First-principles data

DFT-r2SCAN gives LiSrAs (P63/mmc) a density of 3.95 g/cm³ and an atomization energy per atom of 3.29 eV/atom.
DFT-PBEsol predicts that B2 TiNi (Pm-3m) has a density of 6.770 g/cm³, a mean nearest-neighbour distance of 2.570 Å, a cell length a of 2.968 Å and a ⟨d_NN⟩ (Ni site, 8-fold coordination) of 2.570 Å. In experiments on it, the density is 6.45 g/cm³ (high-temperature phase, Nitinol, near-equiatomic) and a = 3.013 Å (CsCl type (B2)).
DFT-r2SCAN predicts that orthorhombic Sc2TiCrC4 (Immm, No. 71) has a density of 4.54 g/cm³, an atomization energy per atom of 6.36 eV/atom and a Fermi-level density of states of 0.28 per eV per atom.
optB86b-vdW predicts that orthorhombic GaTeCl (Pnnm, No. 58) has a density of 4.47 g/cm³ and an energy above the lowest-energy combination of other phases of -46 meV atom⁻¹. Experiment gives GaTeCl (phase not stated) a density of 4.17 g/cm³.
optB86b-vdW predicts that hexagonal AcHCl2 (P63/mmc, No. 194) has a density of 5.10 g/cm³ and an energy above the lowest-energy combination of other phases of 19 meV atom⁻¹.
DFT-PBEsol gives tetragonal ThPtP (I41md, No. 109) a density of 12.71 g/cm³ and a Fermi-level density of states of 0.68 per eV per atom.
DFT-r2SCAN gives monoclinic BaFe4S5 (C2/m, No. 12) a density of 3.70 g/cm³, an energy above the lowest-energy combination of other phases of 43 meV atom⁻¹ and an atomization energy per atom of 4.46 eV/atom.
DFT-r2SCAN gives Pb2ZnF6 (I4/mmm) a density of 7.97 g/cm³, an energy above the lowest-energy combination of other phases of 15 meV atom⁻¹ and an atomization energy per atom of 3.94 eV/atom.
DFT-r2SCAN gives orthorhombic SiAs (Amm2, No. 38) a density of 3.30 g/cm³, an energy above the lowest-energy combination of other phases of 18 meV atom⁻¹ and an atomization energy per atom of 3.88 eV/atom. In the lab, SiAs (C2/m) shows a density of 3.76 g/cm³.
DFT-r2SCAN predicts that tetragonal SrPdF4 (I4/mcm, No. 140) has a density of 4.95 g/cm³, an energy above the lowest-energy combination of other phases of -7 meV atom⁻¹ and an atomization energy per atom of 4.41 eV/atom. Experiment gives it a density of 5 g/cm³ (KBrF4 type, X-ray).
DFT-PBE gives orthorhombic CuS (Pmmn, No. 59) a density of 4.26 g/cm³, an energy above the lowest-energy combination of other phases of 251 meV atom⁻¹, an atomization energy per atom of 3.24 eV/atom and a Fermi-level density of states of 0.69 per eV per atom. In the lab, CuS (P63/mmc) shows a cohesive energy of 670.2 kJ/mol (298.15 K, atomisation enthalpy at 298 K). In the lab, CuS (hexagonal, P63/mmc) shows a density of 4.6 g/cm³ (298 K).
r2SCAN+rVV10 predicts that trigonal GeSb4Te4 (P-3m1, No. 164) has a density of 6.40 g/cm³, an energy above the lowest-energy combination of other phases of 23 meV atom⁻¹, an atomization energy per atom of 2.88 eV/atom and a Fermi-level density of states of 0.03 per eV per atom. Experimentally, GeSb4Te4 (trigonal) has a density of 6.507 g/cm³ (calculated from X-ray cell).
DFT-r2SCAN gives cubic CoNiBeSi (F-43m, No. 216) a density of 6.61 g/cm³, an energy above the lowest-energy combination of other phases of 8 meV atom⁻¹, an atomization energy per atom of 4.96 eV/atom and a Fermi-level density of states of 0.21 per eV per atom.
r2SCAN+rVV10 gives tetragonal K2TiNiAs2 (P-4m2, No. 115) a density of 4.06 g/cm³, an energy above the lowest-energy combination of other phases of 36 meV atom⁻¹ and an atomization energy per atom of 3.63 eV/atom.
r2SCAN+rVV10 gives BaCaI4 (C2/m) a density of 4.14 g/cm³, an energy above the lowest-energy combination of other phases of 70 meV atom⁻¹ and an atomization energy per atom of 3.61 eV/atom.
DFT-r2SCAN predicts that tetragonal LaPt4Cd (P4/mmm, No. 123) has a density of 15.69 g/cm³, an energy above the lowest-energy combination of other phases of 186 meV atom⁻¹, an atomization energy per atom of 5.33 eV/atom and a Fermi-level density of states of 0.36 per eV per atom.
DFT-PBE predicts that hexagonal GaN (P63/mmc, No. 194) (P63/mmc symmetry prior to optimization) has a density of 5.939 g/cm³, a mean nearest-neighbour distance of 1.919 Å, a cell length a of 3.323 Å, a lattice parameter c of 4.895 Å and a shortest distance between gallium and a neighbouring atom of 1.919 Å. When GaN (wurtzite, P63mc) is measured, the density is 6.15 g/cm³ (300 K).
DFT-r2SCAN predicts that triclinic Hg3CdSb4 (P-1, No. 2) (non-spin-polarized) has a density of 8.35 g/cm³, an atomization energy per atom of 1.58 eV/atom and a Fermi-level density of states of 0.03 per eV per atom.
r2SCAN+rVV10 gives MnSbSe2I (C2/m) a density of 5.67 g/cm³, an energy above the lowest-energy combination of other phases of -2 meV atom⁻¹ and an atomization energy per atom of 3.22 eV/atom.
r2SCAN+rVV10 gives rhombohedral (AsI3)(PI3) (R3, No. 146) a density of 4.51 g/cm³, an energy above the lowest-energy combination of other phases of 27 meV atom⁻¹ and an atomization energy per atom of 2.02 eV/atom.
DFT-r2SCAN predicts that orthorhombic U2BN2 (Cmcm, No. 63) has a density of 13.09 g/cm³, an energy above the lowest-energy combination of other phases of 17 meV atom⁻¹, an atomization energy per atom of 6.66 eV/atom and a Fermi-level density of states of 0.49 per eV per atom.
DFT-r2SCAN gives TiNbC (R3m) a density of 6.186 g/cm³, a mean nearest-neighbour distance of 2.133 Å, a cell length a of 3.114 Å, a lattice parameter c of 14.65 Å and a ⟨d_NN⟩ (Nb site, 3-fold coordination) of 2.183 Å.
DFT-r2SCAN predicts that tetragonal Li2TlBr2Cl (P-4m2, No. 115) has a density of 4.44 g/cm³, an energy above the lowest-energy combination of other phases of 17 meV atom⁻¹ and an atomization energy per atom of 3.11 eV/atom.
DFT-PBEsol gives NaCl-type ScSb a density of 5.664 g/cm³, a mean nearest-neighbour distance of 2.902 Å, a cell length a of 5.804 Å and a ⟨d_NN⟩ (Sb site, 6-fold coordination) of 2.902 Å. Experimentally, it has a = 5.86 Å (rock-salt).
DFT-PBE gives Mn(SO4)(OH) (C2/c) a density of 3.00 g/cm³, an energy above the lowest-energy combination of other phases of -27 meV atom⁻¹ and an atomization energy per atom of 4.47 eV/atom.
r2SCAN+rVV10 predicts that LaH (P42/mmc) has a density of 5.47 g/cm³, an energy above the lowest-energy combination of other phases of 21 meV atom⁻¹, an atomization energy per atom of 3.83 eV/atom and a Fermi-level density of states of 0.60 per eV per atom.
DFT-r2SCAN predicts that cubic LiNi2Sn (Fm-3m, No. 225) has a density of 7.682 g/cm³, a mean nearest-neighbour distance of 2.574 Å, a cell length a of 5.945 Å and a ⟨d_NN⟩ (Li site, 8-fold coordination) of 2.574 Å. Experiment gives it a = 5.963 Å (diffraction).
DFT-r2SCAN predicts that rhombohedral LiLuO2 (R-3m, No. 166) has a density of 7.65 g/cm³, an energy above the lowest-energy combination of other phases of 76 meV atom⁻¹ and an atomization energy per atom of 5.97 eV/atom.
DFT-PBE gives tetragonal Cs2Ge2SiSe5 (P-421m, No. 113) a density of 3.69 g/cm³, an energy above the lowest-energy combination of other phases of 19 meV atom⁻¹ and an atomization energy per atom of 3.35 eV/atom.
DFT-r2SCAN predicts that triclinic Sc2Hf5O13 (P1, No. 1) has a density of 8.76 g/cm³ and an atomization energy per atom of 7.63 eV/atom.
DFT-PBEsol predicts that Ba3SrTe4 (Pm-3m) has a density of 5.170 g/cm³, a mean nearest-neighbour distance of 3.436 Å, a cell length a of 6.871 Å, an average bond length from Ba to its 6 closest atoms of 3.436 Å and an average bond length from Sr to its 6 closest atoms of 3.436 Å.
r2SCAN+rVV10 predicts that monoclinic Ca4CrSe5 (C2/m, No. 12) has a density of 4.15 g/cm³, an energy above the lowest-energy combination of other phases of 58 meV atom⁻¹ and an atomization energy per atom of 4.57 eV/atom.